Mn3Ir7Al6 (space group P4mm), (201) face by r²SCAN => surface formation energy 2.2 J/m^2
Ba4YBi3O12 (space group Im-3m) by r²SCAN => principal EFG component Vzz at the Ba site -0.87 ×10²¹ V/m², (Vxx − Vyy)/Vzz at the Ba site 0.00, magnitude of the Ba quadrupole coupling constant 4.95 MHz, highest ν_NQR(Ba) 2.47 MHz, principal EFG component Vzz at the Y site 0.00 ×10²¹ V/m², principal EFG component Vzz at the Bi site -22.5 ×10²¹ V/m²
CsLiN2H4S2O6 (space group P-1) by r²SCAN => elastic stiffness constant C24 2.6 GPa, elastic stiffness constant C25 1.5 GPa, elastic stiffness constant C26 2.1 GPa, elastic stiffness constant C34 5.4 GPa, elastic stiffness constant C35 -2.3 GPa, elastic stiffness constant C36 2.4 GPa
EuPdP (space group P63/mmc) by r²SCAN => Eu RMS displacement per axis at 298 K 0.090 angstrom, Pd RMS displacement per axis at 298 K 0.088 angstrom, P RMS displacement per axis at 298 K 0.093 angstrom
Gd2Si2O7 (gadolinium pyrosilicate) (space group P41212) by r²SCAN => Gd RMS displacement per axis at 0 K 0.031 angstrom, Si RMS displacement per axis at 0 K 0.040 angstrom, O RMS displacement per axis at 0 K 0.056 angstrom
CoNiAg (space group P3m1), on the lattice of CoNiCu by GGA-PBEsol => mean NN distance 2.358 angstrom, mean distance between the silver site and the 12 closest atoms 2.517 angstrom
KGd(CO3)2 (space group R-3) by an estimate of Ce³⁺'s light (PBEsol ΔSCF and a learned potential's force constants, scaled to measurement) => estimated Ce³⁺ 5d–4f photoluminescence (PL) energy 3.49 eV
Sn3S4Se2, P(Se) center in a sheet, 25% P by SCAN (remark: doubtful) => total spin moment per cell 0.333 Bohr magnetons, largest local magnetic moment (spin contribution) 0.092 Bohr magnetons
Sr3AsN (space group Pnma), (121) face, terminated by 4 Sr over Sr, from the bulk band edges by HSE06 (remark: The ionisation energy lies outside the usual range, so it may be wrong) => E_vac − E_CBM 0.3 eV
CuSnSbS4 (space group Imma) by r²SCAN => Cu 3d orbital occupancy per atom 9.7, barycentre of the filled part of the Cu 3d band referenced to the Fermi energy -2.24 eV, Sn 5s orbital occupancy per atom 1.3, barycentre of the filled part of the Sn 5s band referenced to the Fermi energy -8.55 eV, Sn 5p orbital occupancy per atom 1.9, Sb 5s orbital occupancy per atom 1.9
ScAsSe (space group Pnma) by HSE06 => calculated Eg 0.4 eV
CuRhF5 (space group C2/c) by r2SCAN+rVV10 => elastic stiffness constant C44 8.5 GPa, elastic stiffness constant C55 46.5 GPa, elastic stiffness constant C66 7.7 GPa, elastic stiffness constant C15 42.0 GPa, elastic stiffness constant C25 7.1 GPa, elastic stiffness constant C35 22.1 GPa